formula & symmetry & case & theory & mean atomic volume [Å3/atom] & experiment \\
\hline
trigonal ordered Mg0.5Cd0.25Zn0.25O & P3m1 & (0001)-plane biaxial strain: +2.4% & PBEsol & 13 & - \\
TiAgAl3 & P3m1 & - & OFR2 & 18 & - \\
tetragonal ordered Mg0.5Hg0.5SiAs2 & I-4 & - & r2SCANh & 23 & - \\
V2MoSi2 & P4/mbm & - & PBEsol & 13 & - \\
Mg2Sc2Ni & I4/mmm & -2% biaxial strain in the (001) plane & HSE06 & 20 & - \\
tetragonal osmium iridium aluminum silicide Os3IrAl5Si & P4mm & - & PBEsol & 13 & - \\
orthorhombic diruthenium trisilicide & - & - & LDA & 13 & volume = 13.45 Å³/atom (diffraction) \\
monoclinic ZnAl2Se3S & Cm & - & PET-OMat-S (machine-learned potential) & 24 & - \\
trigonal GaGeO3 & P-31m & - & r2SCAN & 12 & - \\
Zr3SSe3Te2 & P3m1 & -2.4% biaxial strain in the (0001) plane & vdW-DF-cx & 25 & - \\
Na4GeS4 & P-421c & - & r2SCAN & 23 & - \\
tetragonal copper vanadium germanide Cu2VGe & P4/mmm & - & r2SCAN & 13 & - \\
tetragonal ordered Ta0.5Nb0.5Ni2Zn & P4/mmm & - & r2SCAN & 13 & - \\
monoclinic UH2I2Cl2 & C2/m & - & r2SCAN+rVV10 & 30 & - \\
monoclinic CaThI4Br2 & C2 & - & r2SCAN+D3(BJ) & 42 & - \\
Pt2Sn3 & P63/mmc & - & r2SCAN & 22 & volume = 21.08 Å³/atom (diffraction) \\